First-principles data

yttrium oxide fluoride (YOF) (Pnma) by GW (G0W0@r2SCAN) => calculated least direct gap 8.04 eV, quasiparticle weight at valence top 0.78, quasiparticle weight at conduction bottom 0.86, calculated band gap with spin-orbit coupling 8.04 eV, calculated least direct gap with spin-orbit coupling 8.04 eV [observed: YOF (R-3m): band gap = 7.2 eV (powder)]
tungsten mononitride (WN) (I4$_{1}$md) by rMS-RPBEl => calculated band gap 0.00 eV
Cs2Al2O(AsO4)2 (P-1) by DFT-r2SCAN => static permittivity 6.3
Cu5O2(PO4)2 (P-1) by DFT-r2SCAN => mean electron mass 12.00 electron masses
Cd$_{2}$STe (R3m) by Stillinger-Weber (force field) (remark: without LO-TO splitting) => top optical phonon 347 cm⁻¹
Ni$_{8}$Te (I4/mmm) by r2SCAN with spin–orbit coupling => magnetic anisotropy constant -0.71 MJ/m³, magnetic anisotropy energy -0.057 meV per magnetic atom, spin magnetisation 0.43 T
ferroelectric LiTaO3 (R3c), Zr on Li's site, in the growth that favours it most by r2SCAN with HSE06 band edges => formation energy with Fermi level in mid gap -3.56 eV
NaO$_{8}$ (F222) by DFT-HSE06 (remark: doubtful: it relaxed to a cell whose proportions differ from the given one's by over 8%) => energy of formation 0.13 eV per atom
Ca(OH)2 (P21/c) by DFT-HSE06 => calculated least direct gap 6.30 eV, calculated band gap with spin-orbit coupling 6.30 eV
ZnCd$_{5}$S$_{6}$ (Pm), neutral sulfur-site vacancy (V$_{\mathrm{S}}$) (site 2 of 6), vs. pure elements, 24 atoms/cell by MACE-MPA-0 (machine-learned potential) => defect formation energy 2.48 eV
LaSr$_{2}$Ba$_{3}$Te$_{6}$ (C2/m) by r2SCAN+rVV10 => states at the Fermi level per eV per atom of its element (Ba 5d) 0.38, states at the Fermi level per eV per atom of its element (Sr 4d) 0.19, states at the Fermi level per eV per atom of its element (La 5d) 0.96, states at the Fermi level per eV per atom of its element (La 4f) 0.12, states at the Fermi level per eV per atom of its element (Te 5s) 0.001, states at the Fermi level per eV per atom of its element (Te 5p) 0.028
MoReS4 (C2/m), sheet, 2 layers by r2SCAN+D3(BJ) => cleavage energy 0.45 J/m²
SnNa$_{2}$Cs$_{3}$P$_{3}$ (Cmce) by r2SCAN+rVV10 => distance to the next valence band 0.00 eV
Rh$_{3}$Y$_{2}$Ge (P6$_{3}$/mmc) by DFT-r2SCAN => absorption of a small sphere in water (400 to 700 nm) 13 μm²/μm³, absorption of a small sphere in water (700 to 1350 nm) 4.5 μm²/μm³
ZrMnCsSe$_{3}$ (Cmcm) by r2SCAN+rVV10 => states at the Fermi level 0.29 per eV per atom
AlCuTeSe (Cc), substitutional iron on the copper site (Fe$_{\mathrm{Cu}}$) by DFT-HSE06 => transition level above valence band (+1/0) 1.04 eV, transition level below conduction band (+1/0) 1.12 eV
Pd$_{2}$CsF$_{5}$ (Imma) by DFT-r2SCAN => vibrational free energy (50 K) 41 meV/atom, vibrational free energy (100 K) 37 meV/atom, vibrational free energy (200 K) 18 meV/atom, vibrational free energy (298 K) -10 meV/atom, vibrational free energy (600 K) -136 meV/atom, vibrational free energy (1000 K) -362 meV/atom
YbPo (Fm-3m) by DFT-r2SCAN => bulk modulus 37 GPa
CuSO4 (Pnma) by DFT-r2SCAN => net moment 0.00 μB per atom
tantalum oxide nitride (TaON) (C2/m) by DFT-r2SCAN => gap slope with pressure 7.4 meV/GPa, calculated gap slope with log volume -1.78 eV, hydrostatic bulk modulus 240 GPa
GeSiO4 (I-4) by DFT-r2SCAN (remark: without LO-TO splitting) => top optical phonon 1031 cm⁻¹
SrV$_{2}$O$_{10}$P$_{2}$ (Fdd2), temperature: 300 K by r2SCAN+U => median free path (heat carriers) 38 nm, median speed (heat carriers) 3.6 km/s, median lifetime (heat carriers) 8.5 ps
CdAgSrF$_{6}$ (C2) by DFT-r2SCAN => effective density of valence states at 300 K 1.1e+21 per cm³, distance to the next valence band of its spin 0.93 eV, distance to the valence top of the other spin 0.24 eV
layered RhLiO$_{2}$, CB electrons by HSE06 with spin–orbit coupling => highest power factor over relaxation time (300 K) 28 ×10¹⁰ W/(m K² s), highest power factor over relaxation time (600 K) 66 ×10¹⁰ W/(m K² s), highest power factor over relaxation time (900 K) 92 ×10¹⁰ W/(m K² s)
Cr3Si on InAs(001) by r2SCAN with HSE06 band edges (remark: this method failed a lab check: a barrier's change between two contacts on one III–V crystal; this method failed a lab check: a barrier's change between two nitrides or other such compounds on Si or Ge) => electron barrier -0.513 eV, hole barrier 0.762 eV
Ti$_{4}$HfN$_{4}$ (I4/m) by DFT-r2SCAN => bulk modulus 247 GPa
Tb2Tl (Pmmn) by DFT-r2SCAN => resistivity times mean free path along worst axis 49.1 ×10⁻¹⁶ Ω m², spin polarisation of current 19 %
WMoIrRh (Pmmm) by DFT-r2SCAN => resistivity at 300 K 7.5 μΩ cm
InIrBa (C2/m) by DFT-r2SCAN => shear modulus 21.7 GPa, Young's modulus 55.7 GPa, Poisson ratio 0.28, density 8.47 g/cm³, hydrostatic bulk modulus 40.6 GPa, universal anisotropy index 2.3
GdNHBr (P6$_{3}$mc) by r2SCAN+rVV10 => nearest neighbours (N–H) 1.03 Å, nearest neighbours (Gd–N) 2.31 Å, nearest neighbours (H–Br) 2.80 Å
Zn$_{4}$O$_{9}$As$_{2}$ (P2$_{1}$/c), substitutional molybdenum on the arsenic site (Mo$_{\mathrm{As}}$), on the 4e position, fractional coordinates 0.34, 0.5, 0.73 by r2SCAN with HSE06 band edges (remark: further charges may be stable) => zero phonon line (hole capture at charge 0) 3.00 eV, relaxation energy (hole capture at charge 0) 0.99 eV, mean phonon energy (hole capture at charge 0) 71 meV, lower bound on the Huang Rhys factor (hole capture at charge 0) 14.1, classical barrier to nonradiative capture (hole capture at charge 0) 1.01 eV, emission peak if radiative (hole capture at charge 0) 2.01 eV
Ga$_{4}$SrBaO$_{8}$ (Imm2), holes by HSE06 with spin–orbit coupling => Seebeck coefficient at 300 K (doping 1e+18 per cm³) 710 μV/K, Seebeck coefficient at 300 K (doping 1e+19 per cm³) 512 μV/K, Seebeck coefficient at 300 K (doping 1e+20 per cm³) 320 μV/K, Seebeck coefficient at 300 K (doping 1e+21 per cm³) 158 μV/K